First-principles data

compound; symmetry; system; expt.; functional; result
L12 Al3Lu; Pm-3m, cubic; -; a = 4.191 Å (powder, X-ray diffraction); DFT (PBEsol); "density 5.971 g/cm³; mean distance to the nearest neighbour 2.930 Å; lattice constant a 4.144 Å; mean distance from the Lu site to its 12 nearest neighbours 2.930 Å"
Li7CuF9; Fmm2; -; -; r2SCAN meta-GGA; "density 3.15 g/cm³; energy above competing phases 31 meV/atom; cohesive energy 4.25 eV/atom"
NbCsF6; R-3, rhombohedral; -; volume = 18.22 Å³/atom (diffraction); PBE0; volume 20 Å³/atom
rutile-type SiO2; -; -; volume = 7.75 Å³/atom (diffraction); PET-MAD-S 1.6 (machine-learned potential); volume 8 Å³/atom
LiPd3; Pm-3m; -; -; the RPA on formation and cohesion (on PBEsol's orbitals); "cohesive energy by the RPA 3.27 eV per atom; formation energy by the RPA -0.25 eV per atom"
ScSbO3; Pnma, orthorhombic; -; -; r2SCAN meta-GGA; formation energy -2.5 eV/atom
AlCu3Li2; R-3m, rhombohedral; -; -; r2SCAN meta-GGA; magnetic moment 0.0 μB/atom
AlFeO3; R32, rhombohedral; at 6 GPa; -; DFT (PBEsol); lowest optical phonon at the zone centre (negative if imaginary) 220.5 cm⁻¹
NbS2; -; isolated sheet, two layers, turned 180°, S over a hollow; -; PBE+D3(BJ); work function 6.1 eV
scheelite-type VLuO4; I41/a, tetragonal; -; VLuO4 (zircon type, I41/amd): density = 6.23 g/cm³; r2SCAN meta-GGA; "density 7.09 g/cm³; energy above competing phases 21 meV/atom; cohesive energy 6.62 eV/atom"
AlSc2C2; I4/mmm, tetragonal; -; -; DFT (PBEsol); "elastic constant C33 332.7 GPa; elastic constant C44 82.56 GPa; Drude plasma energy (mean over directions) 4.623 eV; Drude plasma energy (in the basal plane) 4.730 eV; Drude plasma energy (along c) 4.402 eV; resistivity times mean free path, ρλ (mean over directions) 11.23 10⁻¹⁶ Ω m²"
chalcopyrite GaCuS2; -; -; Debye temperature = 356 K (limit T to 0 K); DFT (PBEsol); "elastic constant C33 119.4 GPa; elastic constant C44 52.41 GPa; Poisson's ratio (Hill average) 0.310; longitudinal speed of sound in a polycrystal 5.554 km/s; transverse speed of sound in a polycrystal 2.911 km/s; elastic Debye temperature 368.0 K"
MoLiN2; R3m, rhombohedral; -; -; r2SCAN meta-GGA; "density 5.65 g/cm³; cohesive energy 4.82 eV/atom; states at Fermi level 0.59 per eV per atom"
ZnGeN2; R-3m, rhombohedral; -2.4% biaxial strain in the (0001) plane; -; DFT (PBEsol); "elastic constant C33 476.8 GPa; elastic constant C44 62.81 GPa; energy relative to the unstrained cell 20.35 meV/atom; mean in-plane stress, positive in tension -14.19 GPa; Poisson's ratio (Hill average) 0.299; longitudinal speed of sound in a polycrystal 7.415 km/s"
scheelite-type MoSrO4; I41/a, tetragonal; -; -; HSE06 hybrid DFT; calculated band gap 5.2 eV
Ga2AlAs3; I-4m2; -; -; DFT (PBEsol); "lowest optical phonon at the zone centre (negative if imaginary) 70.47 cm⁻¹; mean lattice thermal conductivity at 300 K 29.24 W/(m K); lattice thermal conductivity across the c axis at 300 K 32.90 W/(m K); mean lattice thermal conductivity at 300 K with a single isotope of each element 29.62 W/(m K)"